Li2MnSiO4 (P21) by HSE06 hybrid DFT -> band gap by HSE06 4.72 eV
Ba3Sc2O5Te (P4/mmm) by r2SCAN meta-GGA -> energy above competing phases -6 meV/atom
RbLuAsI (R3m), at 4 GPa by DFT (PBEsol) -> static permittivity 10.8
ordered Sc0.5In0.5N (Fd-3m) by DFT (PBE) -> longitudinal speed of sound in a polycrystal 7.009 km/s, transverse speed of sound in a polycrystal 3.963 km/s, elastic Debye temperature 569.2 K
ZrNiAl (P-62m) by DFT (PBE) -> density 6.09 g/cm³, energy above competing phases -62 meV/atom, cohesive energy 5.45 eV/atom, states at Fermi level 0.41 per eV per atom
rhodium sesquisulfide (Rh2S3) (R-3c) by HSE06 hybrid DFT -> calculated least direct gap 1.43 eV [expt.: Rh2S3 (Pbcn): band gap 0.8 eV (300 K, thermal activation)]
PbFCl-type lanthanum fluoride sulfide, under biaxial strain of -1.5% in the (001) plane by DFT (PBEsol) -> lowest optical phonon at the zone centre (negative if imaginary) 90.94 cm⁻¹, mean lattice thermal conductivity at 300 K 5.717 W/(m K), lattice thermal conductivity across the c axis at 300 K 6.056 W/(m K), lattice thermal conductivity along the c axis at 300 K 5.038 W/(m K), mean lattice thermal conductivity at 300 K with a single isotope of each element 5.725 W/(m K)
PtAl5 (I4/mcm) by r2SCAN meta-GGA -> resistivity at 300 K of a square wire 8 nm wide in r2SCAN 19.2 μΩ cm
B2 cobalt aluminide (Pm-3m) by r2SCAN meta-GGA -> volume 11.3 Å³ per atom
TiTaTe4 (P-31m) by r2SCAN+rVV10 -> largest atomic moment 0.09 μB, magnetisation 0.01 T, size of the spin polarisation at Fermi level 9 %, lead of parallel spins over the best other order 0.0 meV per magnetic atom
RbAgBr2 (P4/mmm) by DFT (PBEsol) -> shear modulus (Hill average) 8.82 GPa, Young's modulus (Hill average) 23.64 GPa, highest zone-centre vibration of the computed cell 169.9 cm⁻¹, Poisson's ratio (Hill average) 0.341, longitudinal speed of sound in a polycrystal 2.765 km/s, transverse speed of sound in a polycrystal 1.360 km/s
β-silicon nitride, C dopant on a N site (site 1 of 2), 1-in-16 replacement by PBE0 (remark: doubtful) -> calculated widest gap near the Fermi level 2.690 eV, net spin moment of the cell 1 μB [expt.: undoped Si3N4 (amorphous): band gap 5.0 eV (stoichiometric)]